formula; space group; case; theory; remark; result; measured
MgSO4; Pnma; F on O's site, site 4c at 0.12 0.25 0.77, in the growth that favours it most; r2SCAN with HSE06 band edges; -; formation energy for EF in the middle of the band gap 1.35 eV; -
Bi2NaLiS4; P2/m; -; HSE06; -; theoretical energy band gap 2.13 eV; -
monoclinic B4C (010) on a tetragonal Rb2CaH4 (001) substrate; -; -; r2SCAN+rVV10; -; "separation work 0.850 J/m2; shortest interatomic distance across the interface 1.25 angstrom; potential step due to the interface dipole 3.24 eV"; -
RhBaSbO6; P-31c; -; MACE-MPA-0 (machine-learned potential); -; "arithmetic mean of the Voigt and Reuss shear moduli 28.89 GPa; aggregate Young's modulus Y (VRH) 77.24 GPa; second-order elastic constant C11 164.3 GPa; second-order elastic constant C12 89.94 GPa; second-order elastic constant C13 40.37 GPa; second-order elastic constant C33 92.98 GPa"; -
cubic RbCl (100) on a tetragonal InGaSb2 (100) [zincblende (110)] substrate, fit 3; -; -; r2SCAN+rVV10; -; "separation work 0.199 J/m2; shortest interatomic distance across the interface 2.77 angstrom; potential step due to the interface dipole -1.17 eV"; -
MoNbSe4; P-3m1; -; PBEsol; -; electronic density of states near the Fermi level (within about 0.4 eV) 0.402 states/eV per atom; -
Al2FeF9(0001) slab; P-3m1; top layer a half-occupied layer of F, then Al, from the bulk band edges; r2SCAN+U; -; surface ionization potential (IP) 11.94 eV; -
Rh6SrP4; P-6m2; -; r2SCAN; -; volume per atom 14.4 Å³ per atom; -
Sr4Se3; R-3m; -; r2SCAN+rVV10; -; ρλ product along the least favorable axis 517 ×10⁻¹⁶ Ω m²; -
Ta10TeSe3; P4mm; -; r2SCAN+rVV10; -; "absorptive part of the interband relative permittivity at 0.5 eV 41; absorptive part of the interband relative permittivity at 0.75 eV 29; absorptive part of the interband relative permittivity at 1 eV 25; absorptive part of the interband relative permittivity at 1.25 eV 24; absorptive part of the interband relative permittivity at 1.5 eV 26; absorptive part of the interband relative permittivity at 2 eV 20"; -
alpha-AgGaO2; R-3m; -; GW (G0W0@r2SCAN); -; "theoretical lowest direct bandgap 3.62 eV; Z factor at the valence band edge 0.76; Z_CBM 0.80; theoretical energy gap including spin-orbit interaction 2.12 eV; theoretical minimum direct band gap with spin-orbit coupling 3.58 eV"; "band gap = 2.5 eV (3-layer polytype, powder, diffuse reflectance); AgGaO2 (β, Pna21): band gap = 2.1 eV"
P6/mmm SrPd5(11-21) on P63/mmc Ti3Al(0001); -; -; r2SCAN+rVV10; -; "separation work 4.22 J/m2; shortest interatomic distance across the interface 2.43 angstrom; contact potential difference V_CPD 0.08 eV"; -
CsLiMoO4; F-43m; -; r2SCAN; -; "occupation n_5p per Cs atom 6.0; normalized first moment of the occupied Cs 5p projected density of states about the VBM -6.14 eV; occupation n_4d per Mo atom 3.5; normalized first moment of the occupied Mo 4d projected density of states about the VBM -3.15 eV; occupation n_2p per O atom 4.9; normalized first moment of the occupied O 2p projected density of states about the VBM -1.45 eV"; -
NpY3Cs4Te8; R-3m; -; r2SCAN+rVV10 shifted to the HSE06 gap; -; "theoretical absorption onset relative to the band gap 0.29 eV; direct-transition absorption onset at α = 10 × 10⁴ cm⁻¹ 3.13 eV; direct absorption coefficient at 589 nm 2.6 per μm; ideal solar cell efficiency for a 0.5 μm thick absorber with direct absorption only 22.0 %"; -
CaOF; C2/m; P_O, substituted fraction x = 1/8; PBEsol; -; "total magnetic moment per cell 1 μ_B; largest atomic spin magnetic moment 0.147 μ_B"; -
tetragonal Hf3Si2 (100) on a rhombohedral CaCN2 (01-12) substrate; -; -; r2SCAN+rVV10; this method failed a lab check: work of separation; separation work 1.20 J/m2; -
cubic SrTiO3 (100) on a tetragonal ZnGa2Se4 (100) substrate; -; -; r2SCAN+rVV10; -; "separation work 0.32 J/m2; shortest interatomic distance across the interface 3.04 angstrom; potential step due to the interface dipole -0.66 eV"; -
PtNiAl2; I-4m2; -; PBEsol; -; lowest zone-center optical phonon frequency (negative if imaginary) 142.1 cm⁻¹; -
TaMo5N9; Cm; (33-2) surface; r2SCAN; -; surface formation energy 2.04 J/m2; -
K2LiGaAs2; Cmce; (110) surface, 9.6 Å film; optB88-vdW; -; CBM depth below vacuum 2.61 eV; -
Cr2Zr3N5; C2/m; neutral v_Zr (site 1 of 2), calculated in a cell of 30 atoms; PBEsol; -; "electronic density of states near the Fermi level (within about 0.4 eV) 0.217 states/eV per atom; electron spin polarization in an energy window around EF -44.92 %; total magnetic moment per cell 13.01 μ_B; largest atomic spin magnetic moment 2.151 μ_B"; -
SnNi8As2(001) slab; P-1; 6.0 Å slab; r2SCAN; -; "average nearest-neighbor distance ⟨dNN⟩ 2.339 angstrom; film thickness (nucleus to nucleus) 4.214 angstrom; closest atom–atom distance 2.287 angstrom"; -
crystalline WZrN2/amorphous Al2O3, with 7 O/nm² at the interface; -; -; r2SCAN; "a learned potential made the glass; this method failed its lab check"; eWF 5.064 eV; -
AlGe; Cmc21; -; r2SCAN; -; "stiffness matrix element C44 46.2 GPa; stiffness matrix element C55 14.6 GPa; stiffness matrix element C66 24.9 GPa"; -